KPt₄As₂ in R3̄m was studied in r²SCAN, where its E_form equals -0.3 eV atom⁻¹. A sheet of TaS₂ (bilayer, 180° twist, S on top of Ta) was studied in rev-vdW-DF2, where its WF equals 6.2 eV. Ru2GeSi in P21 (+1.6% uniaxial strain along [001], other dimensions held) was studied in HSE06@PBE (remark: doubtful: the gap is so narrow that the bands may be crossed or inverted), where its theoretical smallest valence-to-conduction band gap at the same k-point equals 0.307 eV. Experiment gives unstrained RuSi0.5Ge0.5 (alloy, P213) a band gap of 0.2 eV (electrical transport). Within PBE, NbN in R3̄m is found to have a density of 8.16 g/cc, an E_hull (compound itself excluded from the hull) of 125 meV per atom, a cohesion energy of 7.16 eV atom⁻¹ and a DOS at the Fermi level of 0.46 per eV per atom. Experiment gives NbN (hexagonal) a density of 8.43 g/cm³. Experiment gives NbN (phase not stated) a cohesive energy of 7.51 eV per atom. Within r²SCAN, KBaNb2O6 in P4/mmm is found to have a shear modulus of elasticity of 111 GPa and a Young's modulus E of 280 GPa. Within r²SCAN, CrAsS in P213 is found to have a maximum local moment m_max of 2.86 μ_B, a saturation magnetization of 0.66 T and an energy change from FM to the most stable non-FM ordering of 75 meV per magnetic atom. TiSiSe₄ in Cmcm was studied in r2SCAN+rVV10, where its density equals 4.76 g/cc, its E_hull (compound itself excluded from the hull) equals 173 meV per atom, its cohesion energy equals 4.15 eV atom⁻¹ and its DOS at the Fermi level equals 0.22 per eV per atom. TiHfCAs in P3m1 was studied in revTPSS, where its cell volume per atom equals 15 Å³ per atom.